Simulation summary

TaCuAl in Imma
functional: BEEF-vdW
average volume per atom: 15 A^3/atom

C12H16CaK2N12O16 in C2/m
functional: r2SCAN+rVV10
elastic constant C46: 1.7 GPa

Sc5BSe4 in I4/m
functional: DFT (r2SCAN)
electric field gradient Vzz at B: 0.68 ×10²¹ V/m²
B quadrupolar asymmetry parameter ηQ: 0.00
B quadrupolar coupling magnitude: 0.666 MHz
highest-frequency B NQR line: 0.333 MHz
electric field gradient Vzz at Se: 3.14 ×10²¹ V/m²
Se quadrupolar asymmetry parameter ηQ: 0.15

β-KP2SbSe6 in P21, neutral P vacancy (site 2 of 2), 40-atom cell, from the pure elements
functional: DFT (r2SCAN)
defect formation energy: 1.8 eV

La₆Ru₂N in P2₁/c
functional: DFT (r2SCAN)
number of electrons per f.u. not assigned to any atom: 0.21

Hf₂ZrTiN₄ in P2/m
functional: DFT (r2SCAN)
resistivity × MFP, worst axis: 9.29 ×10⁻¹⁶ Ω m²

Hg(ClO₃)(OH) in Pbcm
functional: r2SCAN+rVV10
Hg 5d electron count per atom (filled states): 9.8
VBM-referenced center of mass of the occupied Hg 5d partial DOS: -4.73 eV
H 1s electron count per atom (filled states): 0.3
VBM-referenced center of mass of the occupied H 1s partial DOS: -6.81 eV
Cl 3p electron count per atom (filled states): 2.4
VBM-referenced center of mass of the occupied Cl 3p partial DOS: -6.79 eV

B₅AsN₄ in P1, spin-paired calculation
functional: r2SCAN+rVV10
average volume per atom: 10 A^3/atom

Ca4ZnCoSi4O14 in P-4
functional: r2SCAN+U
electric field gradient Vzz at Si: 3.74 ×10²¹ V/m²
Si quadrupolar asymmetry parameter ηQ: 0.89

Ba2ZnH6 in P-3m1
functional: r2SCAN+rVV10
calculated density: 4.86 g/cm3
ΔE vs. competing phases: 39 meV/atom
cohesive energy of the solid: 2.73 eV atom⁻¹

Sr3AuAl3Ge2 in P-62m
functional: DFT (r2SCAN)
E_form: -0.6 eV atom⁻¹

CaAg₂SnSe₄ in Imma
functional: DFT (r2SCAN)
Fermi-level density of states: 0.41 per eV per atom

WZ InP
functional: a learned potential, on slabs that it relaxed and DFT didn't
area-weighted surface energy of the Wulff shape (MLIP-relaxed slabs, no DFT relaxation): 0.88 J/m^2
Wulff area fraction of the main facet family from slabs relaxed with a machine-learning potential but not with DFT: 40 %
flatness of the equilibrium crystal shape from slabs relaxed with a machine-learning potential rather than DFT: 1
elongation of the Wulff construction from slabs optimized with a machine learning interatomic potential but not with DFT: 1.34
Wulff shape sphericity (MLIP-relaxed slabs, no DFT relaxation): 0.93

RbCa₂Ta₃O₁₀ in P4/mmm
functional: DFT (r2SCAN)
average QTAIM atomic volume of Rb: 28.2 Å3
average QTAIM atomic volume of Ca: 12.3 Å3
average QTAIM atomic volume of Ta: 9.2 Å3
average QTAIM atomic volume of O: 15.0 Å3

Nb4V3Rh in P4/mmm
functional: DFT (r2SCAN)
total magnetic moment per atom: 0.0 Bohr magnetons per atom

Y₄ScS₄ in I4/m, (101) surface, 9.1 Å thick
functional: hybrid DFT (HSE06)
calculated VBM–CBM gap: 0.0 eV

iron(100)/zinc orthostannate (010) [spinel (110)]
functional: r2SCAN+rVV10
remark: this method failed a lab check: work of separation
interface separation energy: 2.78 J/m^2

LuScIn in P6₃/mmc
functional: DFT (r2SCAN)
E_form: -0.4 eV atom⁻¹

Hf₄TiZn₃ in P4/mmm
functional: DFT (r2SCAN)
D(EF) with spin-orbit interaction: 0.64 per eV per atom
cohesive energy Ec including the spin-orbit interaction: 4.32 eV atom⁻¹

21R-SiC in R3m, at 6 GPa
functional: EDIP (force field)
average volume per atom: 10 A^3/atom
observed: SiC (P3m1) at ambient pressure: volume 10.33 Å³/atom (diffraction)

VNiPt₄ in C2/m
functional: DFT (r2SCAN)
saturation magnetization: 0.25 T
DOS spin polarization at EF: -1 %

Ba₂MgSi₂O₇ in C2/c, K_Ba, optimal growth conditions for forming the defect
functional: r2SCAN with HSE06 band edges
remark: further charges may be stable
formation energy in the 0 charge state with the Fermi level at the valence band maximum: 1.40 eV
formation energy in the -1 charge state with the Fermi level at the valence band maximum: 2.89 eV

Gd(OH)₂Cl in Pnma
functional: r2SCAN+rVV10
H 1s electron count per atom (filled states): 0.3
VBM-referenced center of mass of the occupied H 1s partial DOS: -5.39 eV
Cl 3p electron count per atom (filled states): 5.5
VBM-referenced center of mass of the occupied Cl 3p partial DOS: -1.42 eV

HoFeO3 in Pnma
functional: DFT (r2SCAN)
remark: 4f moments left out
total magnetic moment per atom: 0.0 Bohr magnetons per atom
observed: saturation moment per atom 0.0082 μB (orthoferrite, in a saturating field, weak ferromagnetic moment of canted antiferromagnet)